Calculated properties

Within PBEsol+DMFT, Co₃Ni₂ [R-3m, rhombohedral] is found to have a maximum long-time d-shell magnetic moment in the paramagnetic phase of 0.840 Bohr magnetons, a largest instantaneous d-shell magnetic moment of 1.643 Bohr magnetons and a quasiparticle mass renormalisation of 2.248.

ZrMoS₃Te [P3m1, trigonal] (under an applied pressure of 4 GPa) was studied in rVV10, where its magnetic moment equals 0.11 μ_B/atom.

HfRhPdGa [F-43m, cubic] was studied in DFT (r2SCAN), where its hafnium 5d density of states at the Fermi energy per eV per hafnium atom equals 0.53, its rhodium 4d density of states at the Fermi energy per eV per rhodium atom equals 0.72, its palladium 4d density of states at the Fermi energy per eV per palladium atom equals 0.35, its gallium 4s density of states at the Fermi energy per eV per gallium atom equals 0.044 and its gallium 4p density of states at the Fermi energy per eV per gallium atom equals 0.49.

Y₄BSeS₂ [I-4m2, tetragonal] was studied in DFT (r2SCAN), where its unscreened free-carrier plasma energy ħω_p equals 3.39 eV, its lowest bare plasma energy over all polarisations equals 2.85 eV, its lowest plasmon energy equals 13.39 eV, its absorptance averaged over the solar spectrum in the opaque limit equals 59 %, its visible light transmittance of a 10 nm film equals 52 % and its spectral extent of optical hyperbolicity equals 0.00 eV.

CuSiO₃ (copper metasilicate) [Pmma, orthorhombic] (+1.5% uniaxial deformation along [010]) was studied in r2SCAN+D3(BJ) (remark: not the ground state), where its maximum first-shell bond length around silicon equals 1.669 Å and its mean lateral strain ε_lat equals -0.391 %.

Within PET-OMat-S+D3(BJ) (machine-learned potential), AlBr2I [P-1] (at 2 GPa) is found to have a lowest zone-centre optic mode frequency (negative when imaginary) of 46.41 1/cm.

Within r2SCAN+rVV10, RbCa2AsI2 [P-3m1] is found to have a magnetic moment of 0.00 μ_B/atom.

Within DFT (PBEsol), Hf₄MnRh₃ [P4/mmm, tetragonal] is found to have a heat of formation of -0.69 eV atom⁻¹.

La₆PtO₁₂ [R-3, rhombohedral] was studied in DFT (r2SCAN), where its first-order pressure coefficient of the electronic gap equals -9.2 meV/GPa, its calculated hydrostatic deformation potential of the gap (dE_g/dlnV) equals 1.14 eV, its calculated dE_g^dir/d ln V equals 1.00 eV, its logarithmic volume derivative of the magnetic moment equals 0.03 and its incompressibility K equals 125 GPa.

ordered Mg₀.₅Zn₀.₅Se [P3m1, trigonal] was studied in r2SCAN+rVV10, where its spontaneous polarization equals 55.1 μC/cm², its ferroelectric switching barrier (upper bound) equals 128 meV atom⁻¹, its potential-well depth of the polar phase (upper limit) equals 128 meV atom⁻¹, its intrinsic coercive field E_c (upper bound) equals 33.5 MV/cm and its energy difference ΔE (non-polar reference minus polar structure) equals 128 meV atom⁻¹.

A random alloy of Ga0.969B0.031N [F-43m] was studied in hybrid DFT (HSE06), where its calculated electronic band gap E_g with SOC included equals 3.10 eV.

The (110) facet of MnP₄ (manganese tetraphosphide) [Cc, monoclinic] (terminated by half a layer of P, with P and MnP beneath, from the bulk band edges) was studied in hybrid DFT (HSE06), where its E_vac − E_VBM equals 5.48 eV.

spinel cadmium chromite [Fd-3m, cubic] was studied in revPBE (remark: without LO-TO splitting), where its ω_max(Γ) equals 630 1/cm. Experiment gives CdCr2O4 (Fd-3m) a highest zone-centre phonon of 647 cm⁻¹ (cubic spinel, single crystal, 290 K, Raman scattering).

The (112) facet of YAP (yttrium orthoaluminate) was studied in DFT (r2SCAN), where its specific surface energy equals 1.66 J m⁻².

Within DFT (r2SCAN), a neutral W vacancy in Ba3W2O9 [R-3c] (W-rich) is found to have a formation energy of 12.69 eV.

KAgO [I4/mmm, tetragonal] was studied in DFT (r2SCAN), where its distance between the nearest silver and oxygen atoms equals 2.05 Å and its distance between the nearest potassium and oxygen atoms equals 2.67 Å.

A B-for-Si substitution in BeAl₂SiN₄ [I-42m, tetragonal] was studied in r2SCAN with HSE06 band edges (remark: further charges may be stable), where its number of unpaired electrons (q = +2) equals 1, its number of unpaired electrons (q = 0) equals 1 and its number of unpaired electrons (q = -1) equals 0.00.

Within DFT (r2SCAN), the (001) facet of PrRuGe [P4/nmm, tetragonal] is found to have an E_vac − E_F of 2.37 eV.

Within r2SCAN+rVV10, C₃₀H₂₀Cu₄N₂O₁₆ [P-1, triclinic] is found to have a mean Bader basin volume V_Bader of N of 13.3 Å^3, a mean Bader basin volume V_Bader of H of 5.4 Å^3, a mean Bader basin volume V_Bader of Cu of 10.7 Å^3, a mean Bader basin volume V_Bader of C of 9.1 Å^3 and a mean Bader basin volume V_Bader of O of 14.8 Å^3.

The (112) facet of YCuSb₂ [P4/nmm, tetragonal] was studied in DFT (r2SCAN), where its E_vac − E_F equals 4.39 eV.

BaNb₂As₂ [I4/mmm, tetragonal] was studied in DFT (r2SCAN), where its ρλ figure of merit along the worst transport axis equals 47.0 ×10⁻¹⁶ Ω m².

Within DFT (r2SCAN), Li₃B₅O₈(OH)₂ [P4₁2₁2, tetragonal] is found to have a 11 component of the elastic stiffness tensor in Voigt notation of 112 GPa, a 12 component of the elastic stiffness tensor in Voigt notation of 48.9 GPa, a 13 component of the elastic stiffness tensor in Voigt notation of 55.2 GPa, a 33 component of the elastic stiffness tensor in Voigt notation of 160 GPa, a 44 component of the elastic stiffness tensor in Voigt notation of 39.0 GPa and a 66 component of the elastic stiffness tensor in Voigt notation of 46.0 GPa.

VW₂MnB₄ [Pmm2, orthorhombic] was studied in DFT (r2SCAN), where its vanadium 3d density of states at the Fermi energy per eV per vanadium atom equals 0.82, its tungsten 5d density of states at the Fermi energy per eV per tungsten atom equals 0.48, its manganese 3d density of states at the Fermi energy per eV per manganese atom equals 0.52 and its boron 2p density of states at the Fermi energy per eV per boron atom equals 0.066.

Within r2SCANh, KInAs [C2/m, monoclinic] is found to have a calculated band-gap energy of 1.09 eV.